Task: estimate the HSE result for Cd2TiO4 (Fd-3m, cubic).
Answer: calculated direct gap Eg^dir 3.93 eV and calculated band-gap energy (incl. SOC) 3.92 eV

Q: What does HSE give for TaVO5 (P4/n, tetragonal)?
A: The calculated direct gap Eg^dir is 3.44 eV, the calculated band-gap energy (incl. SOC) is 3.32 eV and the calculated Eg^dir (with SOC) is 3.43 eV.

Task: estimate the r²SCAN+U result for HgNiMn2O6 (C2/m, monoclinic).
Answer: calculated direct gap Eg^dir 2.03 eV

Task: estimate the HSE result for CoTiWO6 (P-31c, trigonal).
Answer: calculated direct gap Eg^dir 3.60 eV and calculated band-gap energy (incl. SOC) 3.55 eV

Q: What does HSE give for Nd2Hf3O8Cl2 (Pbcn, orthorhombic) (remark: 4f levels left out)?
A: The calculated direct gap Eg^dir is 6.26 eV.

Q: What does HSE give for ordered Sr0.5Ca0.5B6O4N4 (C2, monoclinic)?
A: The calculated direct gap Eg^dir is 6.08 eV, the ρ_calc is 2.64 g cm⁻³ and the E_hull (compound itself excluded from the hull) is 26 meV/atom.

Q: What does r²SCAN give for TlYBeF6 (P2_1/m, monoclinic)?
A: The calculated direct gap Eg^dir is 6.14 eV and the calculated band-gap energy (incl. SOC) is 5.58 eV.

Q: What does r²SCAN+U give for Sr2VO4 (P2_1/c, monoclinic)?
A: The calculated direct gap Eg^dir is 1.23 eV.
Experimentally, Sr2VO4 (I4/mmm) has a band gap of 0.2 eV (film, optical conductivity).

Q: What does HSE give for Ca2Mg3H2Si2O8 (P2_1/c, monoclinic)?
A: The calculated direct gap Eg^dir is 6.04 eV.

Q: What does MS2 give for Tl3TaS4 (I-43m, cubic)?
A: The calculated direct gap Eg^dir is 2.77 eV.
As measured, it has a band gap of 2.6 eV.

Task: estimate the HSEsol result for CdSiP2 (Pca2_1, orthorhombic).
Answer: calculated direct gap Eg^dir 2.14 eV and ρ_calc 4.05 g cm⁻³
As measured, CdSiP2 (chalcopyrite, I-42d) has a smallest direct gap of 2.65 eV (293 K, thermoreflectance) and a density of 4 g/cm³.

Q: What does r²SCAN+U give for CuWO4 (I41/a)?
A: The calculated direct gap Eg^dir is 1.73 eV.